We ran PET-OMat-S (machine-learned potential) on FeCo₄Pd (space group P6/mmm) and found that its c44 is 38.14 GPa, its Poisson's ratio from the Hill-averaged bulk and shear moduli is 0.336, its longitudinal wave speed c_L in a polycrystal is 5.328 km s⁻¹, its aggregate shear-wave velocity V_S is 2.648 km s⁻¹ and its θ_D^el is 386.6 K. We ran MACE-MPA-0 (machine-learned potential) on TiNi₄Ga₃ (space group I4/mmm) and found that its c44 is 80.72 GPa, its Poisson's ratio from the Hill-averaged bulk and shear moduli is 0.391, its longitudinal wave speed c_L in a polycrystal is 5.060 km s⁻¹, its aggregate shear-wave velocity V_S is 2.142 km s⁻¹ and its θ_D^el is 309.8 K. We ran PET-MAD-S 1.6 (machine-learned potential) on CdHgZn6S8 (space group P3m1) and found that its c44 is 21.07 GPa, its Poisson's ratio from the Hill-averaged bulk and shear moduli is 0.332, its longitudinal wave speed c_L in a polycrystal is 4.692 km s⁻¹, its aggregate shear-wave velocity V_S is 2.356 km s⁻¹ and its θ_D^el is 285.0 K. When TaRu₇ (space group P6̄m2) is calculated with SevenNet-0 (machine-learned potential), the c44 is 25.75 GPa, the Poisson's ratio from the Hill-averaged bulk and shear moduli is 0.443, the longitudinal wave speed c_L in a polycrystal is 5.037 km s⁻¹, the aggregate shear-wave velocity V_S is 1.618 km s⁻¹ and the θ_D^el is 225.0 K. When TiW₂AlC₂ (space group P6₃/mmc) is calculated with SevenNet-l3i5 (machine-learned potential), the c44 is 76.08 GPa, the Poisson's ratio from the Hill-averaged bulk and shear moduli is 0.330, the longitudinal wave speed c_L in a polycrystal is 5.567 km s⁻¹, the aggregate shear-wave velocity V_S is 2.802 km s⁻¹ and the θ_D^el is 403.4 K. We ran MACE-MPA-0 (machine-learned potential) on Sr₂PtZnN (space group P4/mmm) and found that its c44 is 20.86 GPa, its Poisson's ratio from the Hill-averaged bulk and shear moduli is 0.287, its longitudinal wave speed c_L in a polycrystal is 3.522 km s⁻¹, its aggregate shear-wave velocity V_S is 1.926 km s⁻¹ and its θ_D^el is 224.3 K. When RhPt₂Cu₄Ni (space group I4/mmm) is calculated with MACE-MPA-0 (machine-learned potential), the c44 is 101.4 GPa, the maximum phonon frequency at Γ (simulation cell) is 236.9 1/cm, the mixing enthalpy with respect to I4/mmm RhPt₂Cu₅ and I4/mmm RhPt₂Ni₅ is 40.69 meV per atom, the Poisson's ratio from the Hill-averaged bulk and shear moduli is 0.333, the longitudinal wave speed c_L in a polycrystal is 4.460 km s⁻¹ and the aggregate shear-wave velocity V_S is 2.232 km s⁻¹. When Pt₂GeSi₂ (space group P6₃/mmc) is calculated with MACE-MPA-0 (machine-learned potential), the c44 is 48.96 GPa, the Poisson's ratio from the Hill-averaged bulk and shear moduli is 0.379, the longitudinal wave speed c_L in a polycrystal is 4.523 km s⁻¹, the aggregate shear-wave velocity V_S is 1.995 km s⁻¹ and the θ_D^el is 262.2 K. We ran MACE-MPA-0 (machine-learned potential) on W2P3 (space group P-6m2) and found that its c44 is 64.47 GPa, its Poisson's ratio from the Hill-averaged bulk and shear moduli is 0.340, its longitudinal wave speed c_L in a polycrystal is 5.805 km s⁻¹, its aggregate shear-wave velocity V_S is 2.857 km s⁻¹ and its θ_D^el is 383.2 K. We ran PET-MAD-S 1.6 (machine-learned potential) on Ta₆TiRu (space group I4/mmm) and found that its c44 is 63.07 GPa, its Poisson's ratio from the Hill-averaged bulk and shear moduli is 0.333, its longitudinal wave speed c_L in a polycrystal is 3.937 km s⁻¹, its aggregate shear-wave velocity V_S is 1.971 km s⁻¹ and its θ_D^el is 255.1 K. When IrPtSn₄ (space group P4/mmm) is calculated with PET-MAD-S 1.6 (machine-learned potential), the c44 is 30.69 GPa, the Poisson's ratio from the Hill-averaged bulk and shear moduli is 0.347, the longitudinal wave speed c_L in a polycrystal is 3.567 km s⁻¹, the aggregate shear-wave velocity V_S is 1.727 km s⁻¹ and the θ_D^el is 206.2 K. We ran PET-OMat-S (machine-learned potential) on RuNi₂Ge₄ (space group R3̄m) and found that its c44 is 79.99 GPa, its Poisson's ratio from the Hill-averaged bulk and shear moduli is 0.337, its longitudinal wave speed c_L in a polycrystal is 5.011 km s⁻¹, its aggregate shear-wave velocity V_S is 2.484 km s⁻¹ and its θ_D^el is 334.3 K. When SrIrRhO₆ (space group P312) is calculated with MACE-MPA-0 (machine-learned potential), the c44 is 24.65 GPa, the Poisson's ratio from the Hill-averaged bulk and shear moduli is 0.332, the longitudinal wave speed c_L in a polycrystal is 4.453 km s⁻¹, the aggregate shear-wave velocity V_S is 2.235 km s⁻¹ and the θ_D^el is 305.7 K. When Ta₂NbSi₂ (space group P4/mbm) is calculated with PET-OMAD-S (machine-learned potential), the c44 is 120.3 GPa, the maximum phonon frequency at Γ (simulation cell) is 465.3 1/cm, the mixing enthalpy with respect to P4/mbm Nb₃Si₂ and P4/mbm Ta₃Si₂ is 10.49 meV per atom, the Poisson's ratio from the Hill-averaged bulk and shear moduli is 0.264, the longitudinal wave speed c_L in a polycrystal is 5.546 km s⁻¹ and the aggregate shear-wave velocity V_S is 3.140 km s⁻¹. When SrAgAs (space group P6₃/mmc) is calculated with PBEsol, the c44 is 30.51 GPa, the Poisson's ratio from the Hill-averaged bulk and shear moduli is 0.240, the longitudinal wave speed c_L in a polycrystal is 4.084 km s⁻¹, the aggregate shear-wave velocity V_S is 2.387 km s⁻¹ and the θ_D^el is 272.7 K. In experiments on it, the Debye temperature is 220 K (single crystal, calorimetric, low-temperature Cp/T fit with T^3 and T^5 terms). When Ca₂AuCu (space group Fm3̄m) is calculated with HSE06, the c44 is 19.00 GPa, the Poisson's ratio from the Hill-averaged bulk and shear moduli is 0.309, the longitudinal wave speed c_L in a polycrystal is 3.342 km s⁻¹, the aggregate shear-wave velocity V_S is 1.758 km s⁻¹ and the θ_D^el is 203.2 K. When In₂GaPBi₂ (space group I4̄m2) is calculated with MACE-MPA-0 (machine-learned potential), the c44 is 21.62 GPa, the Poisson's ratio from the Hill-averaged bulk and shear moduli is 0.349, the longitudinal wave speed c_L in a polycrystal is 3.171 km s⁻¹, the aggregate shear-wave velocity V_S is 1.525 km s⁻¹ and the θ_D^el is 159.7 K. We ran r2SCAN on Cu₃In (space group Pm3̄m) and found that its c44 is 71.21 GPa, its Poisson's ratio from the Hill-averaged bulk and shear moduli is 0.359, its longitudinal wave speed c_L in a polycrystal is 4.481 km s⁻¹, its aggregate shear-wave velocity V_S is 2.103 km s⁻¹ and its θ_D^el is 293.4 K. We ran PET-OMat-S+D3(BJ) (machine-learned potential) on BeZnSn₂As₄ (space group I4̄) and found that its c44 is 45.13 GPa, its Poisson's ratio from the Hill-averaged bulk and shear moduli is 0.271, its longitudinal wave speed c_L in a polycrystal is 4.457 km s⁻¹, its aggregate shear-wave velocity V_S is 2.498 km s⁻¹ and its θ_D^el is 289.1 K. When VRhAuZn (space group I4̄m2) is calculated with PET-OMat-S (machine-learned potential), the c44 is 61.98 GPa, the Poisson's ratio from the Hill-averaged bulk and shear moduli is 0.336, the longitudinal wave speed c_L in a polycrystal is 4.452 km s⁻¹, the aggregate shear-wave velocity V_S is 2.211 km s⁻¹ and the θ_D^el is 301.1 K. When ReCu₂Zn (space group P4/mmm) is calculated with MACE-MPA-0 (machine-learned potential), the c44 is 93.58 GPa, the maximum phonon frequency at Γ (simulation cell) is 217.3 1/cm, the Poisson's ratio from the Hill-averaged bulk and shear moduli is 0.362, the longitudinal wave speed c_L in a polycrystal is 4.710 km s⁻¹, the aggregate shear-wave velocity V_S is 2.193 km s⁻¹ and the θ_D^el is 311.6 K. When Mn₂AlZn (space group P4/mmm) is calculated with HISS (remark: doubtful), the c44 is 74.94 GPa, the Poisson's ratio from the Hill-averaged bulk and shear moduli is 0.200, the longitudinal wave speed c_L in a polycrystal is 5.412 km s⁻¹, the aggregate shear-wave velocity V_S is 3.314 km s⁻¹ and the θ_D^el is 434.7 K. When HfTa₂N (space group P4/nmm) is calculated with MACE-MPA-0 (machine-learned potential), the c44 is 77.78 GPa, the Poisson's ratio from the Hill-averaged bulk and shear moduli is 0.347, the longitudinal wave speed c_L in a polycrystal is 4.605 km s⁻¹, the aggregate shear-wave velocity V_S is 2.229 km s⁻¹ and the θ_D^el is 302.7 K. We ran PBEsol on HgSnSe (space group P3m1) and found that its c44 is 18.78 GPa, its Poisson's ratio from the Hill-averaged bulk and shear moduli is 0.309, its longitudinal wave speed c_L in a polycrystal is 2.336 km s⁻¹, its aggregate shear-wave velocity V_S is 1.229 km s⁻¹ and its θ_D^el is 137.5 K. When Hg₃ZnSeSTe₂ (space group P3m1) ((1+1) SL) is calculated with MACE-MPA-0+D3(BJ) (machine-learned potential), the c44 is 9.50 GPa, the maximum phonon frequency at Γ (simulation cell) is 241.1 1/cm, the Poisson's ratio from the Hill-averaged bulk and shear moduli is 0.378, the longitudinal wave speed c_L in a polycrystal is 2.939 km s⁻¹, the aggregate shear-wave velocity V_S is 1.300 km s⁻¹ and the θ_D^el is 140.8 K. When PbSn₂Se₂Te (space group P3m1) is calculated with PBEsol, the c44 is 49.33 GPa, the Poisson's ratio from the Hill-averaged bulk and shear moduli is 0.251, the longitudinal wave speed c_L in a polycrystal is 3.603 km s⁻¹, the aggregate shear-wave velocity V_S is 2.076 km s⁻¹ and the θ_D^el is 224.7 K. When NaAgCdGeSe₄ (space group I4̄) is calculated with PET-MAD-S 1.6 (machine-learned potential), the c44 is 11.69 GPa, the maximum phonon frequency at Γ (simulation cell) is 264.7 1/cm, the Poisson's ratio from the Hill-averaged bulk and shear moduli is 0.388, the longitudinal wave speed c_L in a polycrystal is 3.193 km s⁻¹, the aggregate shear-wave velocity V_S is 1.366 km s⁻¹ and the θ_D^el is 152.6 K.